{"compound": "Ac2Hg3O6", "space_group": "C2/m", "method": "hybrid DFT (HSE06)", "calculated Eg^dir [eV]": 3.89, "calculated band gap with SOC [eV]": 3.74, "calculated lowest direct energy gap with spin–orbit effects [eV]": 3.92}
{"compound": "TiMoSi", "space_group": "P-62m", "method": "PET-OMat-S (machine-learned potential)", "elastic stiffness constant C44 [GPa]": 90.17, "Poisson's ratio (Voigt–Reuss–Hill average)": 0.304, "longitudinal wave velocity of the polycrystalline aggregate [km/s]": 6.863, "shear sound speed (polycrystalline) [km/s]": 3.645, "Debye temperature derived from elastic moduli [K]": 490.0}
{"compound": "Sr4Ge5Si2", "space_group": "P2/m", "method": "DFT (r2SCAN)", "remark": "metallic, and in good metals electrons carry most of the heat", "bulk modulus divided by modulus of rigidity": 1.44, "speed of longitudinal sound waves [km/s]": 4.51, "transverse elastic wave velocity vt [km/s]": 2.71, "mean acoustic wave velocity [km/s]": 3.00, "θ_Debye [K]": 304, "minimum lattice contribution to the thermal conductivity [W/mK]": 0.64}
{"compound": "CaCN₂", "space_group": "R-3m", "system": "Mn substituting for Ca (Mn(Ca))", "method": "hybrid DFT (HSE06)", "(+/0) CTL above the VBM [eV]": 0.75, "(+/0) CTL below the CBM [eV]": 4.07}
{"compound": "Rh₆ZnP₄", "space_group": "P-6m2", "method": "DFT (r2SCAN)", "remark": "metallic, and in good metals electrons carry most of the heat", "bulk modulus divided by modulus of rigidity": 3.31, "speed of longitudinal sound waves [km/s]": 5.88, "transverse elastic wave velocity vt [km/s]": 2.73, "mean acoustic wave velocity [km/s]": 3.07, "θ_Debye [K]": 383, "minimum lattice contribution to the thermal conductivity [W/mK]": 1.1}
{"compound": "FrRb₁₁(OCN)₁₁(SeCN)", "space_group": "P1", "method": "r2SCANh", "atomic volume [Å3/atom]": 19}
{"compound": "Ca₂MgAl₂Si₃O₁₂", "space_group": "P-1", "method": "DFT (r2SCAN)", "convex hull distance ΔE_hull [meV/atom]": 6, "crystal binding energy relative to isolated atoms [eV/atom]": 6.30, "crystal density [g/cm³]": 3.36}
{"compound": "ZnGaGeN₃", "space_group": "C222₁", "system": "temperature: 300", "method": "DFT (r2SCAN)", "LTC in the direction of easiest heat flow at room temperature from the phonon Boltzmann equation at the r2SCAN level [W/mK]": 76.59, "direction-averaged phonon thermal conductivity of the isotopically pure crystal at room temperature from the Boltzmann transport equation with r2SCAN [W/mK]": 79.24, "Γ_4ph/Γ_total of heat-carrying phonons at room temperature (r2SCAN, BTE) [%]": 3.3, "κ-weighted median phonon MFP (r2SCAN, BTE, 300 K) [nm]": 364.5, "lattice thermal conductivity along the a axis at room temperature from the Boltzmann transport equation with r2SCAN [W/mK]": 72.14, "κ_lat,b (300 K, BTE, r2SCAN) [W/mK]": 66.98}
{"compound": "nordenskiöldine (CaSn(BO₃)₂)", "system": "Sb substituting for Sn (Sb(Sn))", "method": "hybrid DFT (HSE06)", "(+/-) CTL above the VBM [eV]": 4.07, "(+/-) CTL below the CBM [eV]": 1.81}
{"compound": "CaWO4", "space_group": "P2/c", "system": "(11-1) surface, ending in O over O and O, from the bulk band edges", "method": "DFT (r2SCAN)", "surface EA [eV]": 3.9}
{"compound": "Cd₃MgSSe₃", "space_group": "Pm", "method": "DFT (r2SCAN)", "E_f [eV/atom]": -1.0}
{"compound": "La₃AsSe₆", "space_group": "Cmc2₁", "method": "r2SCAN+rVV10", "energy spacing of the two uppermost valence bands [eV]": 0.22}
{"compound": "Pm-3m YAg(111) on P-3m1 ZrS2(0001)", "method": "r2SCAN+rVV10", "d_min (film–substrate) [Å]": 2.63, "interface dipole potential step ΔV [eV]": -2.90}
{"compound": "Lu₃Ir", "space_group": "Pnma", "method": "DFT (r2SCAN)", "Lu 5d PDOS at EF (states/eV/Lu atom)": 0.66, "Lu 4f PDOS at EF (states/eV/Lu atom)": 0.002, "Ir 5d PDOS at EF (states/eV/Ir atom)": 0.20}
{"compound": "Cs₂CrCl₅", "space_group": "P4/mmm", "method": "r2SCAN+U+rVV10", "valence-band hole effective mass within the ab plane [m₀]": 1.9}
{"compound": "Hg₃SnSeTe₃", "space_group": "P4/mmm", "system": "cell parameters taken from Pb₃SnSeTe₃", "method": "DFT (PBEsol)", "frequency of the lowest Γ-point optical mode (negative values denote imaginary frequencies) [1/cm]": -58.38}
{"compound": "ZrIn", "space_group": "P4/mmm", "method": "DFT (r2SCAN)", "interband contribution to ε2 at 0.5 eV": 19, "interband contribution to ε2 at 0.75 eV": 15, "interband contribution to ε2 at 1 eV": 13, "interband contribution to ε2 at 1.25 eV": 21, "interband contribution to ε2 at 1.5 eV": 19, "interband contribution to ε2 at 2 eV": 16}
{"compound": "Ba₉Ge₄O", "space_group": "I4/m", "system": "+0.5% strain applied along the [001] axis", "method": "hybrid DFT (HSE06)", "calculated smallest valence-to-conduction band gap at the same k-point [eV]": 0.528, "strain energy [meV/atom]": 0.110, "applied uniaxial stress (σ > 0 for tension) [GPa]": 0.236}
{"compound": "ZnO", "space_group": "P3m1", "method": "AM05", "calculated smallest valence-to-conduction band gap at the same k-point [eV]": 0.667, "measured": "ZnO (P63mc): band gap 3.4 eV"}
{"compound": "CsAgVBr6", "space_group": "C2", "method": "r2SCAN+U+rVV10 shifted to the HSE06 gap", "calculated absorption onset energy minus bandgap [eV]": 0.14, "threshold energy for direct absorption of 10 per micrometer [eV]": 1.72, "theoretical maximum power conversion efficiency of a 0.5 μm thick solar cell from direct absorption [%]": 26.9}
{"compound": "Pu₅Si₃", "space_group": "I4/mcm", "method": "DFT (PBEsol)", "K0 [GPa]": 69}
{"compound": "Cs₂SiP₂", "space_group": "Ibam", "method": "hybrid DFT (HSE06)", "calculated Eg^dir [eV]": 2.36, "calculated band gap with SOC [eV]": 2.04}
{"compound": "anti-ThCr2Si2-type Ce₂BiO₂", "space_group": "I4/mmm", "method": "DFT (r2SCAN)", "C_abs/V of a small sphere in water (400–700 nm) [μm²/μm³]": 18, "C_abs/V of a small sphere in water (700–1350 nm) [μm²/μm³]": 13}
{"compound": "Ti5O4N3", "space_group": "C2/m", "method": "DFT (r2SCAN)", "net spin moment [μ_B/atom]": 0.0}
{"compound": "Sn5S3Se2", "space_group": "R-3m", "method": "WC", "calculated electronic band gap [eV]": 0.0, "measured": "SnS0.60Se0.40 (alloy, Pnma): band gap 1.13 eV (nanostructure, diffuse reflectance)"}
{"compound": "Ba₈PdAu₂In", "space_group": "P2/m", "method": "DFT (r2SCAN)", "calculated electronic band gap [eV]": 0.0}
{"compound": "Na₆Mo₁₀O₃₃", "space_group": "P-1", "method": "DFT (r2SCAN)", "average Bader volume per Na atom [Å³]": 9.2, "average Bader volume per Mo atom [Å³]": 9.3, "average Bader volume per O atom [Å³]": 15.6}
{"compound": "CsCo₂InCl₈", "space_group": "R-3", "method": "r2SCAN+U+rVV10", "convex hull distance ΔE_hull [meV/atom]": 61, "crystal density [g/cm³]": 3.44}
{"compound": "Sr(AsF₆)F", "space_group": "P-1", "system": "p-type transport", "method": "HSE06 + SOC", "thermoelectric power (TEP) at room temperature with doping of 1e+18 per cubic centimetre [uV/K]": 701, "thermoelectric power (TEP) at room temperature with doping of 1e+19 per cubic centimetre [uV/K]": 502, "thermoelectric power (TEP) at room temperature with doping of 1e+20 per cubic centimetre [uV/K]": 302, "thermoelectric power (TEP) at room temperature with doping of 1e+21 per cubic centimetre [uV/K]": 82}
{"compound": "alpha-BiNbO₄", "method": "B3LYP", "calculated electronic band gap [eV]": 4.8, "measured": "band gap 3.08 eV (powder, diffuse reflectance)"}
{"compound": "ZnTe", "system": "(1 1 0) facet, 8.6-Å-thick slab", "method": "optB86b-vdW", "surface EA [eV]": 3.6, "measured": "ZnTe (F-43m): surface electron affinity 3.5 eV (approximate value)"}
{"compound": "BeZn₂SeTeS", "space_group": "Cm", "method": "optB88-vdW", "remark": "doubtful: it includes the strain energy of another functional's geometry", "E_f [eV/atom]": -0.7}